First-principles data

Within r2SCAN+U, FFeO3Te (P21/c, monoclinic) is found to have a V_zz(Fe) of -1.95 ×10²¹ V/m², an asymmetry parameter of the electric field gradient at Fe of 0.45, a V_zz(Te) of -45.6 ×10²¹ V/m², an asymmetry parameter of the electric field gradient at Te of 0.22, a V_zz(F) of 5.59 ×10²¹ V/m² and an asymmetry parameter of the electric field gradient at F of 0.81.
Within rMS-RPBEl, FeAl5 (P-62m) (no spin) is found to have a DOS within ~0.4 eV of E_F of 0.492 states/eV per atom and an E − E_FM (reference started ferromagnetic) of 13.36 meV per Fe atom.
monoclinic CuNb2O6 (P21/c) was studied in DFT-r2SCAN, where its Cu a-axis RMS displacement at 298 K equals 0.073 angstrom, its b-axis RMS displacement of Cu at 298 K equals 0.081 angstrom, its √⟨u_c²⟩ of Cu at 298 K equals 0.091 angstrom, its Nb a-axis RMS displacement at 298 K equals 0.061 angstrom, its b-axis RMS displacement of Nb at 298 K equals 0.065 angstrom and its √⟨u_c²⟩ of Nb at 298 K equals 0.066 angstrom.
Within SevenNet-0 (machine-learned potential), BaIn3Mg (I-4m2, tetragonal) (+0.5% biaxial strain in the (001) plane) is found to have a lowest zone-centre optic mode frequency (negative when imaginary) of 24.97 cm^-1.
CuGe2PdSc (I-4m2, tetragonal) (-3.6% biaxial strain in the (001) plane, other dimensions held) was studied in SevenNet-l3i5 (machine-learned potential) (remark: without LO-TO splitting), where its highest phonon wavenumber at q = 0 (without LO–TO splitting) equals 344 cm^-1.
BFSe (R3m, rhombohedral) was studied in DFT-r2SCAN, where its n (E ⊥ c) equals 2.320 and its n_c equals 1.604.
Within PET-OMat-S (machine-learned potential), SrCu2Ga3 (P6/mmm) is found to have a shear modulus (VRH average) of 35.17 GPa, a polycrystalline Young's modulus (Hill) of 89.29 GPa, a C11 of 95.94 GPa, a C12 of 34.14 GPa, a C13 of 50.93 GPa and a C33 of 130.9 GPa.
Within DFT (LDA), Ag2Al3Zn3 (R32, rhombohedral) (remark: doubtful) is found to have a DOS within ~0.2 eV of E_F of 0.171 states/eV per atom.
Y-site Zr (Zr(Y)) in FO3SeY (P21/m, monoclinic) was studied in r2SCAN with HSE06 band edges, where its ZPL energy for hole capture by the 0 charge state equals 3.55 eV, its Franck–Condon relaxation energy on hole trapping by the 0 charge state equals 2.33 eV, its average phonon energy ⟨ħω⟩ for hole trapping at a defect of charge 0 equals 42 meV, its Huang–Rhys factor S (lower bound, hole capture, q = 0) equals 55.9, its classical nonradiative hole-trapping barrier (defect charge 0 before capture) equals 0.16 eV and its emission peak energy for radiative hole capture in charge state 0 equals 1.23 eV.
Within DFT-HSE06, CoSbS3 (Pnma) is found to have a calculated smallest direct gap of 1.67 eV, a calculated fundamental gap including spin–orbit effects of 1.04 eV and a calculated min. direct gap (incl. SOC) of 1.65 eV.
Within DFT-r2SCAN, Ag6BaSr2 (P6/mmm, hexagonal) is found to have an absolute value of eQV_zz/h at the strontium nucleus of 6.17 MHz, a max. NQR freq. (Sr) of 1.03 MHz, a V_zz(Ag) of 8.32 ×10²¹ V/m² and an asymmetry parameter of the electric field gradient at Ag of 0.34.
AgCd2InS4 (Cm) was studied in r2SCAN+rVV10, where its rigidity modulus equals 14.5 GPa, its elastic modulus equals 40.2 GPa, its Poisson's ratio equals 0.39, its mass density equals 4.85 g/cm^3, its B equals 58.9 GPa and its Ranganathan–Ostoja-Starzewski anisotropy index equals 0.21.
Electron transport in tungsten sulfoselenide (WSeS) (P-6m2, hexagonal) was studied in HSE06 + SOC, where its thermoelectric power (TEP) at room temperature with doping of 1e+18 per cubic centimetre equals -494 μV K⁻¹, its thermoelectric power (TEP) at room temperature with doping of 1e+19 per cubic centimetre equals -296 μV K⁻¹, its thermoelectric power (TEP) at room temperature with doping of 1e+20 per cubic centimetre equals -106 μV K⁻¹ and its thermoelectric power (TEP) at room temperature with doping of 1e+21 per cubic centimetre equals -35 μV K⁻¹.
mercuric bromide (HgBr2) (Cmc21, orthorhombic) was studied in PET-MAD-S 1.6+D3(BJ) (machine-learned potential), where its mean atomic volume equals 32.0 Å^3/atom. In the lab, HgBr2 (Cmc21) shows a volume of 32.73 Å³/atom (diffraction).
Within DFT-r2SCAN, double perovskite HoNbO6Sr2 is found to have a conduction-band effective mass of 1.00 mₑ.
Within DFT-r2SCAN, Au2MgRh (P4/mmm, tetragonal) is found to have a N_4d(E_F) of Rh in states/(eV·Rh atom) of 1.21 and a N_5d(E_F) of Au in states/(eV·Au atom) of 0.14.
Within r2SCAN+U, AsFeMg2O6 (R3, rhombohedral) (at 600 K) is found to have a median mean free path of heat carriers of 19 nm, a median speed of heat-carrying phonons of 4.4 km s⁻¹ and a median phonon lifetime (heat-carrying modes) of 3.8 ps.
Mn3O16P4Ti (Pm, monoclinic) was studied in r2SCAN+U shifted to the HSE06 gap, where its calculated absorption onset energy minus bandgap equals 0.46 eV, its direct absorption edge (α = 10 μm⁻¹) equals 1.62 eV, its 589 nm absorption coefficient due to k-conserving transitions equals 0.00 per μm and its photovoltaic efficiency limit of a 0.5 μm film from direct optical transitions equals 8.6 %.
S on Ga's site in monoclinic Ga2S3 (Cc) (site 4a at 0 0.07 0) was studied in r2SCAN with HSE06 band edges (remark: further charges may be stable), where its zero-phonon line energy E_ZPL for capture of an electron by the defect with charge 0 equals 1.94 eV, its E_rel (e⁻ capture at q = 0) equals 0.58 eV, its average phonon energy ⟨ħω⟩ for electron trapping at a defect of charge 0 equals 31 meV, its S (Huang–Rhys, lower bound) for e⁻ capture at q = 0 equals 18.7, its classical energy barrier to non-radiative electron capture by the defect in charge state 0 equals 0.80 eV and its E_em (radiative e⁻ capture, initial charge 0) equals 1.36 eV.
Within DFT-r2SCAN, Sr2Si2O5(OH)2·H2O (Fdd2, orthorhombic) is found to have a conduction-band effective mass of 0.47 mₑ.
Within r2SCAN+rVV10, Br16Ge3Sn5 (Cm, monoclinic) is found to have a mean atomic volume of 33.6 Å^3/atom.
Within r2SCAN+rVV10, Al3BiO6 (P-3, trigonal) is found to have a mass density of 5.65 g/cm^3, a formation energy with respect to competing phases of 75 meV atom⁻¹ and a cohesive energy E_c of 5.89 eV per atom.
Within DFT-r2SCAN, SrGeTeO6 (P312) is found to have a Kurtz–Perry effective second-harmonic generation coefficient d_KP of 0.83 pm/V, a d_max for E(2ω) ∥ E(ω) of 1.20 pm/V and a Miller coefficient of 0.075 pm/V.
Electron transport in F6Sr2Zn (Cmce, orthorhombic) was studied in HSE06 + SOC, where its thermoelectric power (TEP) at 600 K with doping of 1e+18 per cubic centimetre equals -520 μV K⁻¹, its thermoelectric power (TEP) at 600 K with doping of 1e+19 per cubic centimetre equals -324 μV K⁻¹, its thermoelectric power (TEP) at 600 K with doping of 1e+20 per cubic centimetre equals -144 μV K⁻¹ and its thermoelectric power (TEP) at 600 K with doping of 1e+21 per cubic centimetre equals -38 μV K⁻¹.
The In-Na pair (In(Sn)–Na(Sn)) in α-tin monoxide (P4/nmm, tetragonal) was studied in DFT-HSE06, where its E_b (> 0 is attractive) for p-type limit, E_F = E_v equals 0.12 eV, its E_b (> 0 is attractive) for E_F = E_v + E_g/2 equals -0.08 eV, its E_b (> 0 is attractive) for n-type limit, E_F = E_c equals -0.08 eV and its E_b (> 0 is attractive) for neutral pair from neutral constituents equals 0.12 eV.
Within DFT-r2SCAN, Al2Fe3MgN8Si2 (P-4, tetragonal) is found to have a mass density of 4.04 g/cm^3, a formation energy with respect to competing phases of 78 meV atom⁻¹, a cohesive energy E_c of 5.32 eV per atom and a total DOS at the Fermi energy of 0.44 per eV per atom.
SiTaTc (P-62m, hexagonal) was studied in DFT-r2SCAN, where its formation energy per atom equals -0.66 eV per atom.
Within r2SCAN+rVV10 with HSE06 band edges, Sn on Sb's site in BiSbTe3 (R3m) (in the growth that favours it most) is found to have a defect formation energy ΔH_D,q (q = 0, E_F = E_V) of 0.24 eV and a defect formation energy ΔH_D,q (q = -1, E_F = E_V) of 0.24 eV.
Within Eliashberg theory (on r2SCAN's linear response, with PBEsol's spin-orbit correction), GaLi2Pt (F-43m, cubic) is found to have a γ (r2SCAN, with SOC correction if any) of 4.31 mJ/(mol K²), an anisotropic Eliashberg T_c (r2SCAN, with any spin-orbit correction) of 0.4 K, an electron-phonon coupling strength of 0.426, a r2SCAN superconducting transition temperature from isotropic Eliashberg theory including any spin-orbit correction of 0.4 K, a clean-limit λ_L (r2SCAN, SOC-corrected where applicable) of 32 nm and a ξ_clean (r²SCAN, incl. spin-orbit coupling correction, if any) of 2545 nm.
Within DFT-r2SCAN, CuPd2Ti (P4/mmm, tetragonal) is found to have a N_3d(E_F) of Ti in states/(eV·Ti atom) of 0.91, a N_4d(E_F) of Pd in states/(eV·Pd atom) of 0.14 and a N_3d(E_F) of Cu in states/(eV·Cu atom) of 0.049.
PdTa (P4/nmm, tetragonal) was studied in derived from r2SCAN, and from the RPA on the lowest face (on RPBE's orbitals, with r2SCAN's relaxation), where its product of shear modulus and interatomic spacing divided by the surface energy in the random phase approximation equals 8.4.
BeTe4Zn3 (P-43m, cubic) (+1.5% biaxial strain in the (111) plane) was studied in DFT-r2SCAN, where its lattice constant a equals 6.045 angstrom, its mass density equals 5.380 g/cm^3, its mean nearest-neighbour (NN) spacing equals 2.554 angstrom, its d_min(Zn–first shell) equals 2.641 angstrom, its largest Zn–ligand distance in the first coordination shell equals 2.663 angstrom and its (111) out-of-plane strain equals -0.791 %.